WC predicts that NbNiSi (Pnma) has a mean density of states in a window of roughly ±0.4 eV centred on E_F of 0.621 states/eV per atom.
r²SCAN+U+rVV10 gives trigonal Mn₂SnCl₆ (P3̄1m) a ratio of bulk modulus to shear modulus of 2.95, a longitudinal sound velocity of 4.30 km/s, a speed of sound (transverse waves) of 2.08 km/s, an average speed of sound of 2.34 km/s, a Debye temperature of 238 K and a glass limit of κ_lat of 0.55 W/(m·K).
r2SCAN predicts that rhombohedral SrMn₄S₈ (R3̄m) has a density of states at the Fermi level of 0.45 per eV per atom.
PBEsol gives the Pb_Sr defect (12-fold site) in Ruddlesden–Popper Sr₃Ti₂O₇ (1-in-12 replacement) a theoretical maximum bandgap in the neighbourhood of the Fermi energy of 1.961 eV and a theoretical energy gap between occupied and unoccupied states of 1.961 eV. In the lab, undoped Sr3Ti2O7 (I4/mmm) shows a band gap of 3.44 eV (powder, 295 K, diffuse reflectance).
GW (G0W0 from r²SCAN) gives monoclinic Al₂F₃ (C2/m) (same cell size and shape as In₂F₃) a strong-absorption onset (α = 10 μm⁻¹) of 1.994 eV, an optical reflectance for 589 nm light of 45.12 %, a RI at 589 nm of 4.456, an extinction coefficient at 589 nm of 1.647, a RI at 193 nm of 1.370 and an extinction coefficient at 193 nm of 0.571.
r2SCAN predicts that chalcopyrite CuBSe2 (I-42d) (+3% uniaxial strain along [110]) has an avg. transverse strain ε_T of -0.795 %.
r2SCAN gives orthorhombic Li₈Pr₇Ge₁₀ (Cmmm) a cell volume per atom of 20.9 Å³ per atom. In the lab, it shows a volume of 20.47 Å³/atom (200 K, diffraction).
r2SCAN gives the (101) face of tetragonal TbRh₂B₂C (I4/mmm) (outermost layer Rh, subsurface B and, on the other side, outermost layer Tb, subsurface Rh) a γ_avg of 2.20 J m⁻² and a mean tensile surface stress averaged over in-plane directions of 2.0 N/m.
r²SCAN+rVV10 gives orthorhombic KHC₄O₄F₂ (Pbcm) a mean Bader charge on potassium atoms of 0.90 e, a mean Bader charge on hydrogen atoms of 0.65 e, a mean Bader charge on carbon atoms of 1.19 e, a mean Bader charge on oxygen atoms of -1.25 e and a mean Bader charge on fluorine atoms of -0.67 e.
r2SCAN predicts that the interface between Gd₃Si₅ and O-terminated diamond(100) has an interfacial energy σ of -3.34 J m⁻².
TM gives InGeBi (Pnma) (remark: doubtful: it includes the strain energy of another functional's geometry) a formation enthalpy of 0.14 eV atom⁻¹.
r2SCAN predicts that Cs2KRhF6 (Fm-3m) has an electron occupation of the 5p subshell per cesium atom of 5.9, a mean energy of the filled cesium 5p states measured from the valence band edge of -7.16 eV, an electron occupation of the 3p subshell per potassium atom of 6.0, a mean energy of the filled potassium 3p states measured from the valence band edge of -12.17 eV, an electron occupation of the 4d subshell per rhodium atom of 7.1 and a mean energy of the filled rhodium 4d states measured from the valence band edge of -1.73 eV.
r2SCAN predicts that hexagonal MoCoP₂ (P6₃/mmc) has a Drude plasma energy of 4.4 eV, a v_F,rms of 0.47 ×10⁶ m/s, an Allen–Dynes logarithmically averaged phonon energy of 22 meV, an Allen–Dynes root-mean-square phonon frequency ω_2 of 28 meV, a product λ⟨ω²⟩ of electron-phonon coupling strength and mean-square phonon energy of 370 meV² and a λ-weighted median phonon energy of 19 meV.
r2SCAN predicts that Cu2BS3 (Cc) (at 300 K) has a third- to second-order force ratio F_3/F_2 in percent at classical thermal displacements of 18, a four-phonon scattering as a percentage of all scattering of heat-carrying phonons of 8 and a percent of lattice heat conduction due to interband phonon tunneling of 2.
r²SCAN with spin–orbit coupling gives conduction electrons in orthorhombic La₄O₄Se₃ (Amm2) a maximum S²σ/τ at 300 K for abs(S) ≥ 100 μV/K of 16 ×10¹⁰ W/(m K² s).
r²SCAN+rVV10 gives monoclinic La₄BiSbS₂ (P2/m) a shear modulus of 37.4 GPa, a Young's modulus of elasticity of 94.7 GPa, a Poisson ratio (ν) of 0.27, a volumetric mass density of 6.54 g/cm³, a bulk modulus (K) of 67.9 GPa and a universal anisotropy of 1.7.
r2SCAN predicts that hexagonal Y₃MgAlS₇ (P6₃) (calculated at 600 K) has a phonon frequency below which 50% of the heat is carried for a grain size of 100 nm of 48 1/cm and a phonon frequency below which 90% of the heat is carried for a grain size of 100 nm of 190 1/cm.
r²SCAN+U gives monoclinic Ge₃MoF₉ (Cc) an electron effective mass m* of 1.70 m_0.
BEEF-vdW predicts that rhombohedral RbInO₂ (R3̄m) has a bulk elastic modulus of 80 GPa.
HSE06+D3 predicts that orthorhombic BiCdSe₂Br (Pnma) has a formation enthalpy of -0.65 eV atom⁻¹.
PET-MAD-S 1.6 (machine-learned potential) predicts that tetragonal PbCd₄S₅ (I4/mmm) has a frequency of the lowest Γ-point optical mode (negative values denote imaginary frequencies) of 38.68 1/cm.
r2SCAN gives tetragonal LaRhGe₂Si (I4mm) a Fermi-level DOS projected onto La 5d orbitals (per eV per La atom) of 0.26, a Fermi-level DOS projected onto La 4f orbitals (per eV per La atom) of 0.10, a Fermi-level DOS projected onto Rh 4d orbitals (per eV per Rh atom) of 0.35, a Fermi-level DOS projected onto Ge 4s orbitals (per eV per Ge atom) of 0.054, a Fermi-level DOS projected onto Ge 4p orbitals (per eV per Ge atom) of 0.21 and a Fermi-level DOS projected onto Si 3p orbitals (per eV per Si atom) of 0.30.
HSE06 with spin–orbit coupling gives the interface of aluminum arsenide with gallium arsenide on a (001) GaAs₀.₄₃₇₅P₀.₅₆₂₅ substrate a conduction-band edge of GaAs above that of AlAs of 0.252 eV, a valence-band edge of AlAs above that of GaAs of -0.614 eV, a theoretical energy gap of AlAs of 1.78 eV and a theoretical energy gap of GaAs of 1.42 eV. As measured, the interface of AlAs with GaAs has a valence band offset of 0.4 eV (in size, (110) face, GaAs grown on AlAs, approximate, XPS). As measured, the interface of GaAs with AlAs has a conduction band offset of 0.29 eV (AlAs's edge is the higher, 300 K).
r2SCAN predicts that LaGe5 (Immm) has a principal component of the electric field gradient at the lanthanum site of -6.83 ×10²¹ V/m², an asymmetry parameter η of the La EFG tensor of 0.21, a magnitude of the La quadrupole coupling constant of 34.0 MHz and a highest-frequency La NQR line of 7.26 MHz.